{"formula": "TiF₂", "sg": "Fm3̄m", "xc": "MACE-MPA-0 (machine-learned potential)", "min. optical phonon freq. at Γ (imag. as negative) [cm^-1]": 215.3}
{"formula": "rocksalt PbSe", "sg": "Fm3̄m", "case": "(001) biaxial strain, ε_∥ = -2.4%, ε_⊥ = 0", "experimental value": "unstrained PbSe (NaCl type, Fm-3m): zone-centre TO phonon 44 cm⁻¹ (77 K)", "xc": "PBEsol", "remark": "without LO-TO splitting", "highest optical phonon frequency at Γ [cm^-1]": 83}
{"formula": "CaTiF6", "sg": "Fm-3m", "experimental value": "bulk modulus 29 GPa (powder, 295 K, high-pressure X-ray diffraction)", "xc": "PBE", "bulk modulus K [GPa]": 56}
{"formula": "BaPb₆Ti₇O₂₁", "sg": "P4mm", "xc": "r2SCAN+rVV10", "modulus of elasticity in shear [GPa]": 58, "Young's modulus (Y) [GPa]": 146}
{"formula": "Sr₂Sb₂O₂Se₃", "sg": "C2/m", "experimental value": "Sr2Sb2O2Se3 (P21/c): optical gap 1.72 eV (at an unstated temperature, by diffuse reflectance, on a powder)", "xc": "evGW0", "computed VBM–CBM gap [eV]": 1.43}
{"formula": "19H-SiC", "experimental value": "SiC (phase not stated): formation enthalpy -65.3 kJ/mol (298 K, marked uncertain)", "xc": "SevenNet-l3i5+D3(BJ) (machine-learned potential)", "formation energy per atom [eV/atom]": -0.32}
{"formula": "AgAuSn₂", "sg": "P3̄m1", "xc": "PBEsol", "θ_D from elastic constants [K]": 175.7}
{"formula": "YAlGe", "sg": "Cmcm", "xc": "r²SCAN", "current spin polarization (I_maj − I_min)/(I_maj + I_min) [%]": 0.0}